Formula; Space group; System; Functional; Remark; ΔE_f [eV atom⁻¹]; lab value
AlB2-type manganese diboride; -; -; rVV10; -; -0.24; formation enthalpy = -63.4 kJ/mol (at 298 K, by high-temperature solution calorimetry)
In3SnI5; C2/c; -; r2SCAN+rVV10; -; -0.51; -
GaSiO₃; P1; nonmagnetic calculation; r²SCAN; -; -2.41; -
ZrVPt₄Ga₂; P3̄m1; 2/2 superlattice; DFT-LDA; -; -0.74; -
Zn2Hf4N3; P63/mmc; -; r²SCAN; -; -1.26; -
In5P2AsSb2; R3m; -; r²SCAN; -; -0.28; -
TmIn₃; Pm3̄m; -; vdW-DF2; -; -0.20; -
Cs₂RbH₃; P3̄m1; -; r2SCAN+rVV10; -; -0.28; -
VPd6Au; P4/mmm; -; r²SCAN; -; -0.20; -
GeC; Imm2; -; SevenNet-l3i5 (machine-learned potential); doubtful: it includes the strain energy of another functional's geometry; 1.09; -
Cd₄Hg₂SeSTe₄; C222; -; HSE; -; -0.51; -
YHfIr; Pnma; -; r²SCAN; -; -0.85; -
InSn4Sb7; P-3m1; -; r2SCAN+rVV10; -; 0.00; -
Mg₃PdIn₃Ge₂; P6̄2m; -; r²SCAN; -; -0.24; -
Mg₃AgSb₃; P3m1; -; r2SCAN+rVV10; -; -0.32; -
In₄PbBi₃; P4mm; -; r2SCAN+rVV10; -; 0.01; -
Sr₂SiSe₄; Pnma; -; r2SCAN+rVV10; -; -1.58; -
Ni₂Al₉; P2₁/c; -; r²SCAN; -; -0.29; -
Nb4NiInC2; P-6m2; -; r²SCAN; -; -0.43; -
Al₃GaS₄Te₂; Cm; -; WC; -; -0.79; -
Co₅Ni₃Cu₂; Amm2; -; r²SCAN; doubtful: it includes the strain energy of another functional's geometry; 0.07; -
CrIrWO₆; P4₂nm; -; r2SCAN+U; -; -1.84; -
Rb₃HgNi₂F₉; P3̄m1; -; r2SCAN+U; -; -2.50; -
Ca₂YIrO₆; P2₁/c; -; r²SCAN; -; -2.60; -